{"compound": "HfZrPdS6", "space_group": "P1", "system": "+2% biaxial strain in the (010) plane, other dimensions held", "method": "HSEsol", "computed smallest direct gap [eV]": 1.716}
{"compound": "hexagonal InFeO3", "system": "at 3 GPa", "observed": "InFeO3 (P63/mmc) at ambient pressure: volume = 11.67 Å³/atom (296 K, diffraction)", "method": "DFT (LDA)", "remark": "not the ground state; doubtful", "volume [Å³ per atom]": 10.7}